Calculated properties

formula & space group & method & volume [Å³/atom] & measured \\
\hline
ordered Mg0.5Cd0.5S & P-4m2 & DFT-PBEsol & 24 & - \\
antifluorite Na2Se & Fm-3m & RPBE & 28 & volume 26.31 Å³/atom (diffraction) \\